Computed values

[hybrid DFT (HSE06)] inverse perovskite Sc3InN: mean density of states in a window of roughly ±0.4 eV centred on E_F = 0.388 states/eV per atom
[DFT (r2SCAN)] trigonal C1 Dy2 N2 O2 (P-3m1), T/K = 300: lattice contribution to the thermal conductivity along a within one grain of size 100 nm = 7.7 W/m·K, intragrain lattice thermal conductivity along b for a grain size of 100 nm = 7.7 W/m·K, lattice thermal conductivity along the c axis within a single 100 nm grain = 3.9 W/m·K
[DFT-LDA] hexagonal Au1 Cu1 Fe2 O4 (P-6m2), -1.2% equibiaxial strain in (0001): net spin moment = 0.76 μB per atom
[DFT (r2SCAN)] Ag2SnSiS4 (Pmn21): Pugh's ductility index (B/G) = 3.21, speed of longitudinal sound waves = 3.78 km/s, shear-wave speed c_s = 1.77 km/s, mean sound speed = 2.00 km/s, Debye temperature = 210 K, theoretical minimum κ_L = 0.51 W/m·K
[B3LYP] monoclinic Ge1 O2 (C2/c): optical dielectric constant = 2.88, lowest zone-centre optical mode frequency = 65 cm-1, highest Γ-point phonon frequency including LO–TO splitting = 1073 cm-1; vs experiment: Ge1 O2 (P42/mnm): electronic permittivity = 4.1 (in the basal plane)
[DFT (r2SCAN)] hexagonal Al5 Mo1 (P6_322), T/K = 600 (remark: metallic, and in good metals electrons carry most of the heat; by r2SCAN, their part is 62 W/(m K) at 300 K; the lattice part leaves out scattering by electrons, so may be too high): phonon thermal conductivity (κ_ph) = 6.0 W/m·K, isotopically pure lattice thermal conductivity = 6.0 W/m·K, phonon thermal conductivity κ_ph in grains of size 100 nm = 4.8 W/m·K, thermal diffusivity α (lattice only) = 2.3 mm²/s, volumetric specific heat at constant volume = 2.64 MJ/(m³ K), heat-capacity-weighted mean anharmonic linewidth relative to frequency (%) = 1.7
[r2SCAN+U+rVV10 shifted to the HSE06 gap] monoclinic F4 Mn1 Sn1 (C2): direct absorption onset at α = 1 μm⁻¹ = 4.72 eV, computed absorption threshold measured from the band-gap energy = 0.18 eV, direct absorption onset at α = 10 μm⁻¹ = 5.00 eV, α at 589 nm (direct transitions only) = 0.00 per μm, η_max of an ideal 0.5 μm thick solar cell (direct transitions only) = 0.0 %
[TPSS] rhombohedral Cu4 Ni2 Sb3 Sn3 (R32) (remark: doubtful: it includes the strain energy of another functional's geometry): E_form = -0.09 eV atom⁻¹